Calculated properties

Within r2SCAN+rVV10, Cs<sub>2</sub>I<sub>6</sub>InTl (space group R-3) is found to have a principal EFG component V<sub>zz</sub> at the In site of 0.24 ×10²¹ V/m², an EFG asymmetry (In) of 0.00, an absolute value of eQV_zz/h at the indium nucleus of 4.47 MHz, a highest In NQR frequency of 0.744 MHz, a principal EFG component V<sub>zz</sub> at the I site of 41.3 ×10²¹ V/m² and an EFG asymmetry (I) of 0.05.

LiZn2GaO4 (space group I-42m) was studied in PBEsol, where its min. optical phonon freq. at Γ (imag. as negative) equals 148.2 cm-1.

Within r2SCAN, Hf<sub>6</sub>Rh<sub>5</sub>Zn (space group Immm) is found to have an E<sub>f</sub> of -0.76 eV atom⁻¹.

Within r2SCAN, NaLi2AcAs2 (space group P-3m1) is found to have a conduction-band density-of-states effective mass of 1.4 mₑ, an effective density of states in the conduction band at 300 K of 4.3e+19 cm⁻³, a spacing of the two lowest CBs of 1.56 eV, an effective mass (holes) of 0.54 mₑ, a hole DOS mass m<sub>dh</sub> of 0.94 mₑ and an effective density of states at the valence band edge at 300 K of 2.3e+19 cm⁻³.

Within r2SCAN+rVV10, Br<sub>6</sub>CsHTc (space group P-1) is found to have an energy above the ground-state hull of 35 meV atom⁻¹, an atomisation energy per atom of 2.94 eV atom⁻¹ and a crystal density of 4.51 g/cm3.

CGeSi<sub>2</sub> (space group Pmm2) (-2.25% uniaxial strain along [010]) was studied in PET-MAD-S 1.6 (machine-learned potential), where its average volume per atom equals 15.3 Å³/atom.

Within r2SCAN, Li3AgCl4 (space group R3m) is found to have a min. optical phonon freq. at Γ (imag. as negative) of 21.13 cm-1, an average ε<sub>∞</sub> of 2.668, an orientationally averaged refractive index in the long-wavelength limit of 1.633 and a n<sub>e</sub> − n<sub>o</sub> of 0.002.

Within r2SCAN with HSE06 band edges, a Cu interstitial defect in rutile F<sub>2</sub>Zn (space group P4<sub>2</sub>/mnm) is found to have a (3+/2+) triple donor level above the valence band of 0.51 eV, a (3+/2+) triple donor level below the conduction band of 5.64 eV, a (2+/1+) double donor level above the valence band of 2.97 eV and a (2+/1+) double donor level below the conduction band of 3.18 eV.

Within r2SCAN, ordered AlAs<sub>0.0625</sub>P<sub>0.9375</sub> (space group P2/m) is found to have an E<sub>f</sub> of -0.70 eV atom⁻¹.

Within r2SCAN+rVV10, C<sub>12</sub>H<sub>10</sub>N<sub>2</sub>S<sub>2</sub>Sn (space group P-1) is found to have a principal EFG component V<sub>zz</sub> at the Sn site of -28.3 ×10²¹ V/m² and an EFG asymmetry (Sn) of 0.74.

B<sub>2</sub>Bi<sub>4</sub>O<sub>9</sub> (space group P2<sub>1</sub>/c) was studied in LDA, where its average volume per atom equals 13.0 Å³/atom. As measured, it has a volume of 13.55 Å³/atom (diffraction).

a-Si<sub>0.48</sub>B<sub>0.18</sub>Zn<sub>0.18</sub>K<sub>0.16</sub>O<sub>1.49</sub> was studied in r2SCAN+rVV10 (remark: a learned potential made the glass; the cells have voids), where its speed of sound (longitudinal) equals 4.33 km s⁻¹ and its transverse sound velocity equals 2.50 km s⁻¹.

Within r2SCAN, Ag<sub>8</sub>Sr<sub>3</sub> (space group Immm) is found to have a shear modulus μ of 14 GPa and a Young's modulus of 39 GPa.

Within HSE06 + SOC, mobile electrons in C<sub>2</sub>N<sub>2</sub>S<sub>2</sub>Sr (space group C2/c) is found to have a 600 K Seebeck coefficient when doped to 1e+18 carriers per cubic centimeter of -763 μV/K, a 600 K Seebeck coefficient when doped to 1e+19 carriers per cubic centimeter of -565 μV/K, a 600 K Seebeck coefficient when doped to 1e+20 carriers per cubic centimeter of -366 μV/K and a 600 K Seebeck coefficient when doped to 1e+21 carriers per cubic centimeter of -167 μV/K.

C<sub>14</sub>H<sub>11</sub>BrO<sub>2</sub>S (space group P2<sub>1</sub>) was studied in r2SCAN+rVV10, where its 2p orbital population per C atom (occupied states) equals 2.8, its DOS-weighted average of E − E<sub>VBM</sub> over occupied C 2p states equals -5.07 eV, its 1s orbital population per H atom (occupied states) equals 0.7, its DOS-weighted average of E − E<sub>VBM</sub> over occupied H 1s states equals -5.99 eV, its 2p orbital population per O atom (occupied states) equals 4.4 and its DOS-weighted average of E − E<sub>VBM</sub> over occupied O 2p states equals -3.88 eV.

LaPd<sub>2</sub>PtSi (space group I4mm) was studied in r2SCAN, where its nearest-neighbour Pt–Si distance equals 2.34 Å, its nearest-neighbour Pd–Si distance equals 2.41 Å and its nearest-neighbour La–Pt distance equals 3.05 Å.

C<sub>14</sub>H<sub>9</sub>IN<sub>4</sub>O<sub>2</sub> (space group P-1) was studied in r2SCAN+rVV10, where its principal EFG component V<sub>zz</sub> at the I site equals 108 ×10²¹ V/m², its EFG asymmetry (I) equals 0.04, its absolute value of eQV_zz/h at the iodine nucleus equals 1798 MHz and its highest I NQR frequency equals 539 MHz.

Within r2SCAN, FO<sub>3</sub>RbSe (space group Pnma) is found to have an effective mass of electrons of 0.74 mₑ.

CdPb3S4 (space group Pm-3m) was studied in LDA, where its bulk modulus B equals 68 GPa.

AgAuW<sub>10</sub> (space group C2/m) was studied in EAM (force field), where its bulk modulus B equals 267 GPa.

hexagonal O<sub>3</sub>Pm<sub>2</sub> was studied in r2SCAN (remark: 4f levels left out), where its energy above the ground-state hull equals 11 meV atom⁻¹ and its crystal density equals 7.45 g/cm3. In the lab, it shows a density of 7.53 g/cm³ (hexagonal).

Within r2SCAN+U, Cl<sub>6</sub>K<sub>2</sub>LiV (space group Fm-3m) is found to have a nearest-neighbour V–Cl distance of 2.39 Å, a nearest-neighbour Li–Cl distance of 2.53 Å and a nearest-neighbour K–Cl distance of 3.48 Å.

Within PBEsol + SOC, SrPt5 (space group P6/mmm) is found to have a plasma energy ħω_p of 4.1 eV, a root mean square electron velocity on the Fermi surface of 0.49 ×10⁶ m/s, an electronic density of states N(E<sub>F</sub>) for both spin directions of 0.50 per eV per atom, an EPC constant λ of 0.30, a λ<sub>tr</sub> of 0.34 and a phonon energy at which the cumulative transport electron-phonon coupling reaches half its total of 9.9 meV.

Fe3Ni12Ge (space group P4/mmm) was studied in r2SCAN, where its shear modulus μ equals 103 GPa, its Young's modulus equals 265 GPa, its Poisson's ratio ν equals 0.29, its crystal density equals 8.98 g/cm3, its B equals 211 GPa and its elastic anisotropy index Aᵁ equals 0.70.

Zn2Ge2PAs3 (space group P1) (-1% uniaxial strain along [100]) was studied in PBEsol, where its ΔE vs. the undeformed cell equals 0.730 meV atom⁻¹ and its uniaxial stress (tension positive) equals -1.021 GPa.

The (101) surface of Pd3As (space group I-4) (ending in As over Pd) was studied in r2SCAN, where its work function φ equals 4.85 eV.

Within r2SCAN + SOC, CoFeTi<sub>4</sub> (space group P4/mmm) is found to have a cobalt orbital moment m<sub>orb</sub> for S ∥ c of 0.038 μB and an orbital moment μ<sub>L</sub> of Co for spins parallel to the a axis of 0.037 μB.

CdCs<sub>2</sub>O<sub>2</sub> (space group I4/mmm) was studied in HSE06, where its calculated lowest direct bandgap equals 3.064 eV.

FeLa<sub>6</sub>Sn<sub>2</sub> (space group Fm-3m) was studied in r2SCAN, where its shear modulus μ equals 22 GPa and its Young's modulus equals 55 GPa.

Within PBEsol+D3(BJ), Ga<sub>2</sub>Sr (space group P6/mmm) (+3% uniaxial strain along [1-100]) is found to have an average volume per atom of 24.6 Å³/atom.

Sr2AmVO6 (space group Fm-3m) was studied in r2SCAN, where its nearest-neighbour V–O distance equals 1.90 Å, its nearest-neighbour Am–O distance equals 2.20 Å and its nearest-neighbour Sr–O distance equals 2.90 Å.

Within HSE06, F<sub>4</sub>Fr<sub>3</sub>K (space group Cmmm) is found to have a calculated band gap of 6.15 eV.